At the GFN1-xTB (tight binding) level, B2NP (#115) shows an electron effective mass of 0.97 m_e.
At the r2SCAN+rVV10 level, CsSrBr3 (Pnma) shows a density of 3.84 g/cm³ and a cohesive energy of 3.72 eV/atom.
According to r2SCAN+rVV10, Ga2I3 (#148) has a magnetic moment of 0.00 μB/atom.
According to DFT (PBE), B2NbTa2 (#127) has a magnetic moment of 0.00 μB/atom.
At the DFT (r2SCAN) level, C3Lu2N6 (#167) shows a volume of 15.3 Å³/atom. In the lab, C3Lu2N6 (R-3c) shows a volume of 15.13 Å³/atom (293 K, diffraction).
According to DFT (r2SCAN), Ac3Cu2Se2 (#166) has a density of 8.08 g/cm³, a cohesive energy of 4.65 eV/atom and a states at Fermi level of 0.726 per eV per atom.
According to r2SCAN+rVV10, LiCe2N3 (Immm) has a magnetic moment of 0.00 μB/atom.
At the r2SCAN+rVV10 level, BaPSb (#11) shows a density of 5.26 g/cm³, an energy above competing phases of 37 meV/atom, a cohesive energy of 3.78 eV/atom and a states at Fermi level of 0.31 per eV per atom.